First-principles data

r²SCAN run on VTi3N4 [No. 221] finished: V(300 K) = 9.49 A^3/atom, density at 300 K = 5.48 g cm⁻³, static bulk modulus B_0 = 287 GPa, bulk modulus at 0 K = 280 GPa, bulk modulus at 300 K = 277 GPa, heat capacity at constant pressure (T = 300 K) = 151.2 J/(mol K)
r²SCAN run on Y2C3N6 [No. 12] finished: V(300 K) = 12.90 A^3/atom, density at 300 K = 3.49 g cm⁻³, static bulk modulus B_0 = 96 GPa, bulk modulus at 0 K = 94 GPa, bulk modulus at 300 K = 92 GPa, heat capacity at constant pressure (T = 300 K) = 180 J/(mol K)
r²SCAN run on γ-MoC finished: V(300 K) = 10.42 A^3/atom, density at 300 K = 8.61 g cm⁻³, static bulk modulus B_0 = 360 GPa, bulk modulus at 0 K = 353 GPa, bulk modulus at 300 K = 351 GPa, heat capacity at constant pressure (T = 300 K) = 35.2 J/(mol K); vs experiment: density = 8.65 g/cm³ (γ, hexagonal); MoC (phase not stated): heat capacity = 30.9 J/(mol K) (298.15 K)
r²SCAN run on Ru2B3 [No. 194] finished: V(300 K) = 9.44 A^3/atom, density at 300 K = 8.25 g cm⁻³, static bulk modulus B_0 = 309 GPa, bulk modulus at 0 K = 301 GPa, bulk modulus at 300 K = 298 GPa, heat capacity at constant pressure (T = 300 K) = 86.0 J/(mol K); vs experiment: volume = 9.36 Å³/atom (diffraction), density = 8.32 g/cm³ (hexagonal, theoretical density)
r²SCAN run on thiospinel Cr4FeCuS8 finished: V(300 K) = 17.53 A^3/atom, density at 300 K = 3.95 g cm⁻³, static bulk modulus B_0 = 95 GPa, bulk modulus at 0 K = 93 GPa, bulk modulus at 300 K = 92 GPa, heat capacity at constant pressure (T = 300 K) = 312 J/(mol K); vs experiment: volume = 17.36 Å³/atom (diffraction)
r²SCAN run on β-MoB2 [No. 166] finished: V(300 K) = 9.21 A^3/atom, density at 300 K = 7.07 g cm⁻³, static bulk modulus B_0 = 309 GPa, bulk modulus at 0 K = 301 GPa, bulk modulus at 300 K = 299 GPa, heat capacity at constant pressure (T = 300 K) = 48.9 J/(mol K); vs experiment: density = 7.12 g/cm³ (rhomb), bulk modulus = 296 GPa (powder, synchrotron XRD in diamond anvil cell); MoB2 (P6/mmm): volume = 8.14 Å³/atom (diffraction)
r2SCAN+rVV10 run on In8SbAs7 [F-43m] finished: V(300 K) = 29.08 A^3/atom, density at 300 K = 5.58 g cm⁻³, static bulk modulus B_0 = 58 GPa, bulk modulus at 0 K = 57 GPa, bulk modulus at 300 K = 56 GPa, heat capacity at constant pressure (T = 300 K) = 382 J/(mol K)
r2SCAN+rVV10 run on WBi6O12 [No. 148] finished: V(300 K) = 15.31 A^3/atom, density at 300 K = 9.30 g cm⁻³, static bulk modulus B_0 = 81 GPa, bulk modulus at 0 K = 80 GPa, bulk modulus at 300 K = 75 GPa, heat capacity at constant pressure (T = 300 K) = 401 J/(mol K)